Calculated properties

According to r2SCAN, θ-Al2O3 (C2/m) has a volume at 300 K of 9.46 Å³/atom, a density at 300 K of 3.58 g/cm³, a static bulk modulus of 204 GPa, a bulk modulus at 0 K of 199 GPa, a bulk modulus at 300 K of 198 GPa and a heat capacity at constant pressure at 300 K of 80.0 J/(mol K). In the lab, Al2O3 (C2/m) shows a volume of 9.37 Å³/atom (diffraction) and a density of 3.56 g/cm³ (θ, monoclinic). In the lab, Al2O3 (corundum, R-3c) shows a heat capacity of 76.5 J/(mol K) (ceramic, 293 K, sintered). In the lab, Al2O3 (phase not stated) shows a bulk modulus of 252 GPa (300 K). At the PBEsol+DMFT level, AlB2-type niobium diboride (NbB2) (#191) (biaxially strained by +3.6% in the (10-10) plane, cell otherwise fixed) shows an electronic heat capacity coefficient γ of 2.961 mJ/(mol K²). Experiment gives NbB2 (P6/mmm) a Sommerfeld coefficient of 2.22 mJ/(mol K²) (roughly, below 10 K, by relaxation calorimetry, on a polycrystal). At the PBEsol+DMFT level, cubic Nb3As (#223) shows an electronic heat capacity coefficient γ of 4.072 mJ/(mol K²). According to r2SCAN, tetragonal CrRu5Si4 (#123) has an energy above hull of 58 meV/atom, a cohesive energy of 5.91 eV/atom, a states at Fermi level of 0.29 per eV per atom, an unenhanced Sommerfeld coefficient of 6.9 mJ/(mol K²) and a density of 8.84 g/cm³. According to PBEsol+DMFT, Ti3Fe2Pd (P4/mmm) has an electronic heat capacity coefficient γ of 14.868 mJ/(mol K²). At the r2SCAN level, orthorhombic Zr2Pd2Au (#63) shows an energy above hull of 37 meV/atom, a cohesive energy of 5.31 eV/atom, a states at Fermi level of 0.57 per eV per atom, an unenhanced Sommerfeld coefficient of 6.75 mJ/(mol K²), a density of 10.74 g/cm³ and a formation energy with spin-orbit coupling of -0.726 eV/atom. According to r2SCAN, orthorhombic CePdGe (#62) has an energy above hull of 0.0 meV/atom, a cohesive energy of 4.97 eV/atom, a states at Fermi level of 0.72 per eV per atom, an unenhanced Sommerfeld coefficient of 5.10 mJ/(mol K²) and a density of 8.39 g/cm³. At the r2SCAN level, hexagonal Ta3V2Ga3 (#193) shows an energy above hull of 2 meV/atom, a cohesive energy of 5.55 eV/atom, a states at Fermi level of 0.45 per eV per atom, an unenhanced Sommerfeld coefficient of 8.56 mJ/(mol K²), a density of 11.41 g/cm³ and a formation energy with spin-orbit coupling of -0.339 eV/atom. At the r2SCAN level, Mo2MnFe3 (P63/mmc) shows an energy above hull of 144 meV/atom, a cohesive energy of 4.60 eV/atom, a states at Fermi level of 0.81 per eV per atom, an unenhanced Sommerfeld coefficient of 11.40 mJ/(mol K²) and a density of 8.82 g/cm³. According to r2SCAN+rVV10, monoclinic CaY2ScBi4 (#10) has an energy above hull of 50 meV/atom, a cohesive energy of 4.13 eV/atom, a states at Fermi level of 0.32 per eV per atom, an unenhanced Sommerfeld coefficient of 6.08 mJ/(mol K²), a density of 7.48 g/cm³ and a formation energy with spin-orbit coupling of -0.978 eV/atom. According to r2SCAN+rVV10, K2YbCuCl6 (Fm-3m) has an energy above hull of 31 meV/atom, a cohesive energy of 3.64 eV/atom, a states at Fermi level of 0.51 per eV per atom, an unenhanced Sommerfeld coefficient of 11.9 mJ/(mol K²), a density of 3.41 g/cm³ and a formation energy with spin-orbit coupling of -2.042 eV/atom. At the r2SCAN level, orthorhombic RaPbSi2O6 (#63) shows a vibrational entropy (50 K) of 31 J/(mol K), a vibrational entropy (100 K) of 79 J/(mol K), a vibrational entropy (200 K) of 161 J/(mol K), a vibrational entropy (298 K) of 225 J/(mol K), a vibrational entropy (600 K) of 366 J/(mol K) and a vibrational entropy (1000 K) of 484 J/(mol K). According to r2SCAN+rVV10, amorphous silicon zirconium hafnium aluminum oxynitride (Zr/(Si+Zr+Hf+Al) = 0.27, Hf/(Si+Zr+Hf+Al) = 0.24, Al/(Si+Zr+Hf+Al) = 0.19, N/(N+O) = 0.31) (remark: a learned potential made the glass) has a vibrational entropy at 300 K of 1.96 k_B per atom and a zero-point energy of 84.1 meV/atom. According to r2SCAN, tetragonal ScNi2As2 (#129) has an energy above hull of 123 meV/atom, a cohesive energy of 4.49 eV/atom, a states at Fermi level of 0.57 per eV per atom, an unenhanced Sommerfeld coefficient of 6.75 mJ/(mol K²) and a density of 6.91 g/cm³. At the PBEsol+DMFT level, BaRuP (P4/nmm) shows an electronic heat capacity coefficient γ of 4.854 mJ/(mol K²). According to r2SCAN, LaMgCuP2 (P3m1) has an isochoric heat capacity (50 K) of 32.5 J/(mol K), an isochoric heat capacity (100 K) of 70.5 J/(mol K), an isochoric heat capacity (200 K) of 103.5 J/(mol K), an isochoric heat capacity (298 K) of 114.0 J/(mol K), an isochoric heat capacity (600 K) of 122.0 J/(mol K) and an isochoric heat capacity (1000 K) of 123.5 J/(mol K).